DFT results

Task: estimate the DFT (r2SCAN) result for Cu3HgZn2GaSiTe8 (space group P-4) (temperature: 300).
Answer: r2SCAN BTE lattice thermal conductivity along c at 300 K 2.63 W/m-K

Q: What does r2SCAN+rVV10 give for BaPo (space group P6<sub>3</sub>/mmc) (temperature: 300)?
A: The r2SCAN BTE lattice thermal conductivity along c at 300 K is 2.96 W/m-K.

Q: What does DFT (r2SCAN) give for Li<sub>2</sub>SiN<sub>4</sub>S (space group I-4) (temperature: 300)?
A: The r2SCAN BTE lattice thermal conductivity along c at 300 K is 40.97 W/m-K.

Q: What does r2SCAN+rVV10 give for Li<sub>2</sub>CeP<sub>2</sub> (space group P-3m1) (temperature: 300, grain: 50)?
A: The r2SCAN BTE lattice thermal conductivity along c at 300 K is 7.94 W/m-K and the r²SCAN+vdW ratio κ<sub>ph</sub>(50 nm grains)/κ<sub>ph</sub>(bulk) at 300 K is 42 %.

Q: What does DFT (r2SCAN) give for Cs<sub>3</sub>RbPb<sub>2</sub>Si<sub>2</sub> (space group P-42c) (temperature: 300)?
A: The r2SCAN BTE lattice thermal conductivity along c at 300 K is 0.13 W/m-K.

Q: What does r2SCAN+rVV10 give for MgSb<sub>2</sub> (space group I4<sub>1</sub>22) (temperature: 300)?
A: The r2SCAN BTE lattice thermal conductivity along c at 300 K is 4.23 W/m-K.

Task: estimate the DFT (r2SCAN) result for zinc blende BeTe (temperature: 300).
Answer: r2SCAN BTE lattice thermal conductivity along c at 300 K 77.52 W/m-K

Q: What does DFT (r2SCAN) give for LuMoO<sub>4</sub> (space group P-1) (temperature: 300)?
A: The r2SCAN BTE lattice thermal conductivity along c at 300 K is 6.13 W/m-K.

Task: estimate the r2SCAN+rVV10 result for Y<sub>3</sub>Cu<sub>3</sub>Sb<sub>4</sub> (space group I-43d) (temperature: 300).
Answer: r2SCAN BTE lattice thermal conductivity along c at 300 K 2.82 W/m-K
When Y3Cu3Sb4 (I-43d) is measured, the thermal conductivity is 3.8 W/(m K) (300 K, less the electrons' part).

Q: What does DFT (r2SCAN) give for Ga<sub>3</sub>Al<sub>5</sub>O<sub>12</sub> (space group Pm) (temperature: 300)?
A: The r2SCAN BTE lattice thermal conductivity along c at 300 K is 18.29 W/m-K.

Task: estimate the DFT (r2SCAN) result for SiB4O8 (space group Pba2) (temperature: 300).
Answer: r2SCAN BTE lattice thermal conductivity along c at 300 K 46.85 W/m-K

Task: estimate the r2SCAN+rVV10 result for ZnCo<sub>2</sub>Se<sub>4</sub> (space group Fd-3m) (temperature: 300).
Answer: r2SCAN BTE lattice thermal conductivity along c at 300 K 15.23 W/m-K

Q: What does DFT (r2SCAN) give for BeGeN<sub>2</sub> (space group P-4m2) (temperature: 300)?
A: The r2SCAN BTE lattice thermal conductivity along c at 300 K is 67.30 W/m-K.

Task: estimate the DFT (r2SCAN) result for cubic YOF (space group F-43m) (temperature: 300).
Answer: r2SCAN BTE lattice thermal conductivity along c at 300 K 13.76 W/m-K

Q: What does DFT (r2SCAN) give for Y<sub>2</sub>ScN<sub>3</sub> (space group C2/m) (temperature: 300)?
A: The r2SCAN BTE lattice thermal conductivity along c at 300 K is 9.14 W/m-K.